- perovskite caesium calcium fluoride, temperature: 300: Boltzmann equation in r²SCAN mean lattice thermal conductivity in r2SCAN at 300 K 2.91 W/(m K)
- LiLuZnN2 in P3m1, temperature: 300: Boltzmann equation in r²SCAN mean lattice thermal conductivity in r2SCAN at 300 K 9.6 W/(m K), lattice thermal conductivity in its worst direction at 300 K by the Boltzmann equation in r2SCAN 7.70 W/(m K), ratio of the best direction's lattice thermal conductivity to the worst's at 300 K by the Boltzmann equation in r2SCAN 1.37, mean width of the phonons, as a share of their frequency, at 300 K by the Boltzmann equation in r2SCAN 2.1 %, share of the lattice thermal conductivity that is tunnelling between modes at 300 K by the Boltzmann equation in r2SCAN 2 %
- delafossite CuScO2 in R-3m, temperature: 300: Boltzmann equation in r²SCAN mean lattice thermal conductivity in r2SCAN at 300 K 23.0 W/(m K), lattice thermal conductivity in its worst direction at 300 K by the Boltzmann equation in r2SCAN 19.60 W/(m K), mean width of the phonons, as a share of their frequency, at 300 K by the Boltzmann equation in r2SCAN 1.6 %, share of the lattice thermal conductivity that is tunnelling between modes at 300 K by the Boltzmann equation in r2SCAN 1 %
- rocksaline MgWN₂, temperature: 300: Boltzmann equation in r²SCAN mean lattice thermal conductivity in r2SCAN at 300 K 77.9 W/(m K), lattice thermal conductivity in its worst direction at 300 K by the Boltzmann equation in r2SCAN 40.14 W/(m K), ratio of the best direction's lattice thermal conductivity to the worst's at 300 K by the Boltzmann equation in r2SCAN 2.41, mean width of the phonons, as a share of their frequency, at 300 K by the Boltzmann equation in r2SCAN 0.4 %, share of the lattice thermal conductivity that is tunnelling between modes at 300 K by the Boltzmann equation in r2SCAN 0.0 %
- lithium dititanate in Ccc2: Boltzmann equation in r²SCAN mean lattice thermal conductivity in r2SCAN at 300 K 5.4 W/(m K)
- lithium metatitanate in Imm2, temperature: 300: Boltzmann equation in r²SCAN mean lattice thermal conductivity in r2SCAN at 300 K 9.7 W/(m K), lattice thermal conductivity in its worst direction at 300 K by the Boltzmann equation in r2SCAN 6.05 W/(m K), ratio of the best direction's lattice thermal conductivity to the worst's at 300 K by the Boltzmann equation in r2SCAN 2.23, mean width of the phonons, as a share of their frequency, at 300 K by the Boltzmann equation in r2SCAN 3.8 %, share of the lattice thermal conductivity that is tunnelling between modes at 300 K by the Boltzmann equation in r2SCAN 6 %; vs measured: Li2TiO3 (C2/c): thermal conductivity 3 W/(m K) (polycrystal, 300 K, laser flash diffusivity and heat capacity)
- potassium calcium trifluoride in Cmcm, temperature: 300: Boltzmann equation in r²SCAN mean lattice thermal conductivity in r2SCAN at 300 K 2.63 W/(m K)
- platinum monosulfide in P4₂/mmc, temperature: 300: Boltzmann equation in r²SCAN mean lattice thermal conductivity in r2SCAN at 300 K 75.1 W/(m K), lattice thermal conductivity in its worst direction at 300 K by the Boltzmann equation in r2SCAN 73.55 W/(m K), ratio of the best direction's lattice thermal conductivity to the worst's at 300 K by the Boltzmann equation in r2SCAN 1.03, mean width of the phonons, as a share of their frequency, at 300 K by the Boltzmann equation in r2SCAN 0.2 %, share of the lattice thermal conductivity that is tunnelling between modes at 300 K by the Boltzmann equation in r2SCAN 0.0 %
- Ra2IBrF2 in P21/m: Boltzmann equation in r²SCAN mean lattice thermal conductivity in r2SCAN at 300 K 1 W/(m K)
- monoclinic lanthanum orthotantalate, temperature: 300: Boltzmann equation in r²SCAN mean lattice thermal conductivity in r2SCAN at 300 K 2.84 W/(m K), lattice thermal conductivity in its worst direction at 300 K by the Boltzmann equation in r2SCAN 1.83 W/(m K), ratio of the best direction's lattice thermal conductivity to the worst's at 300 K by the Boltzmann equation in r2SCAN 2.22, mean width of the phonons, as a share of their frequency, in r2SCAN at 300 K 2.8 %, share of the lattice thermal conductivity that is tunnelling between modes at 300 K by the Boltzmann equation in r2SCAN 19 %
- Lu2O2S in P-3m1, temperature: 300: Boltzmann equation in r²SCAN mean lattice thermal conductivity in r2SCAN at 300 K 15.07 W/(m K), lattice thermal conductivity in its worst direction at 300 K by the Boltzmann equation in r2SCAN 11.12 W/(m K), ratio of the best direction's lattice thermal conductivity to the worst's at 300 K by the Boltzmann equation in r2SCAN 1.53, mean width of the phonons, as a share of their frequency, in r2SCAN at 300 K 1.1 %, share of the lattice thermal conductivity that is tunnelling between modes at 300 K by the Boltzmann equation in r2SCAN 1 %